PBEsol+DMFT run on ZrVW4 in F-43m, #216 finished: electronic heat capacity coefficient = 9.582 mJ/(mol K²)
PET-OMAD-S (machine-learned potential) run on CaF2 in Pnma finished: lowest Γ-point phonon frequency excluding acoustic modes (imaginary reported as negative) = 83.54 1/cm, directionally averaged linear coefficient of thermal expansion (CTE) at 300 K = 20.35 ppm/°C, Grüneisen γ(300 K) = 1.544, heat capacity at constant pressure (300 K) = 67.68 J/(mol K), 298.15 K entropy = 72.96 J/(mol K) [observed: CaF2 (Fm-3m): linear thermal expansion coefficient = 19 10⁻⁶/K (approximate), Grüneisen parameter = 1.83 (298 K), heat capacity = 68.7 J/(mol K), standard entropy = 68.87 J/(mol K)]